body-centered cubic Rb
functional: AM05
atomic volume: 91.2 Å³/atom
observed: volume 88.56 Å³/atom (90 K, diffraction)